Computed values

[N12] Cs₂O in P4₂/mnm, No. 136: calculated direct band gap = 0.655 eV [experiment: Cs2O (R-3m): smallest direct gap = 2.2 eV (powder, 4.2 K, optical absorption)]
[r2SCAN with HSE06 band edges] K2AgSb3O9 in Pn-3, interstitial O, in the growth that favours it most (remark: further charges may be stable): midgap formation energy = 2.72 eV
[r2SCAN+rVV10] KAgZnCl₅ in C2/c, No. 15: conduction-band density-of-states effective mass = 1.6 m0, effective conduction band density of states (300 K) = 5.1e+19 cm^-3, energy difference from the first conduction band to the next with the same spin = 4.68 eV, hole eff. mass = 1.4 m0, hole density-of-states effective mass = 3.3 m0, valence-band effective DOS at 300 K = 1.5e+20 cm^-3
[r²SCAN] O impurity in Pd at T = 750 K: grain boundary segregation free energy = -0.588 eV, ΔE_seg (deepest site) = -0.946 eV, volume change per solute atom = 12.903 Å3
[r2SCAN+U] Ni₂Sc₂O₅ in Pbam, No. 55: formation energy = -2.66 eV per atom
[r2SCAN+rVV10 with HSE06 band edges] chalcopyrite CdGeAs2 in I-42d, O on As's site: ZPL position for hole capture by a center of charge 0 = 0.26 eV, E_rel (h⁺ capture at q = 0) = 0.36 eV, mean phonon energy ħω for hole capture at q = 0 = 12 meV, ΔEb (classical, nonradiative hole capture, q = 0) = 0.01 eV
[r2SCAN+U] Ca2TiNbO6 in P21/m: me* along b = 0.65 m0, electron effective mass along [101] = 0.72 m0, electron effective mass along [101̄] = 34 m0
[r2SCAN+rVV10] RbAg₂InBr₆ in R3, No. 146: formation energy = -0.94 eV per atom